Computed values

AcBr3(11-20)/Ca4As2O(001) heterostructure by r2SCAN+rVV10 with HSE06 band edges → valence offset (film less substrate) -3.28 eV, conduction offset (film less substrate) -0.21 eV
Ba3Sr2Ca3 (Immm) by r2SCAN → resistivity times mean free path along worst axis 95.0 ×10⁻¹⁶ Ω m², spin polarisation of current 14 %
monoclinic Zr3MoVRuSi3 (Pm) by rSCAN (remark: doubtful: it includes the strain energy of another functional's geometry) → energy of mixing from Zr3MoRu2Si3 and Zr3MoV2Si3 in the Amm2 structure 15.01 meV/atom
monoclinic Rh4SnSb3 (Pm) by r2SCAN → unscreened plasma energy of free electrons 3.22 eV, least unscreened plasma energy over polarisations 2.67 eV, lowest plasmon 18.32 eV, sunlight absorbed by an opaque piece 50 %, daylight through a 10 nm film 24 %, width of hyperbolic range 0.00 eV
Ba2PdAg3 (Fmmm) by r2SCAN → colour CIELAB (L*) 75, colour CIELAB (a*) 0.00, colour CIELAB (b*) 7, colour CIELAB (C*) 7
Sc4PdZn2Ga (R-3m) by r2SCAN → electrons per atom (filled shells, Sc 3d) 2.0, band centre from the Fermi level (filled shells, Sc 3d) -1.85 eV, electrons per atom (filled shells, Pd 4d) 9.3, band centre from the Fermi level (filled shells, Pd 4d) -3.64 eV, electrons per atom (filled shells, Zn 3d) 9.9, band centre from the Fermi level (filled shells, Zn 3d) -7.40 eV
rhombohedral SnSb2Te4 (R-3m) by r2SCAN+rVV10 → volume 32.5 Å³/atom; vs measured: volume 31.94 Å³/atom (diffraction)
monoclinic BaIn2Si3O10 (P2_1/m), evaluated at temperature T = 600 K by r2SCAN → cubic forces at classical thermal displacements percent of harmonic 19, four phonon percent of heat carrying phonons scattering 13, tunnelling percent of conductivity 25
olivine-type BeAl2O4, structure from r2SCAN relaxation by G0W0 from PBE → theoretical band gap 9.54 eV; vs measured: band gap 9.0 eV (chrysoberyl, single crystal)
beta-Ag3VO4 by r2SCAN → nearest neighbours (V–O) 1.72 Å, nearest neighbours (Ag–O) 2.31 Å
NiAs-type MgS by r2SCAN+rVV10 → lattice thermal conductivity in its best direction at 300 K by the Boltzmann equation in r2SCAN 11.33 W/(m K)
Fe3NiSi4 (R3) by r2SCAN → elastic constant (C11) 412 GPa, elastic constant (C12) 134 GPa, elastic constant (C13) 129 GPa, elastic constant (C33) 430 GPa, elastic constant (C44) 129 GPa, elastic constant (C14) -7.8 GPa
rhombohedral Y8Ge3SeS4 (R-3m) by r2SCAN → electrons per atom (filled shells, Y 4d) 2.0, electrons per atom (filled shells, Ge 4s) 1.3, band centre from the Fermi level (filled shells, Ge 4s) -8.37 eV, electrons per atom (filled shells, Ge 4p) 3.2, band centre from the Fermi level (filled shells, Ge 4p) -1.89 eV, electrons per atom (filled shells, Se 4p) 4.6
orthorhombic Ba2LaInO5 (Cmc2_1) by r2SCAN → elastic constant (C11) 169 GPa, elastic constant (C12) 77.6 GPa, elastic constant (C13) 45.0 GPa, elastic constant (C22) 163 GPa, elastic constant (C23) 76.4 GPa, elastic constant (C33) 85.2 GPa
Sr2P4O12·6H2O (P-1), (010) surface by r2SCAN+rVV10 → surface energy 0.38 J/m2
monoclinic Cs2MgPu2S6 (C2/m) by r2SCAN+rVV10 shifted to the HSE06 gap → theoretical onset above band gap 0.19 eV, onset of direct absorption at 10 per μm 2.06 eV, efficiency of an ideal solar cell 0.5 μm thick by direct absorption 21.5 %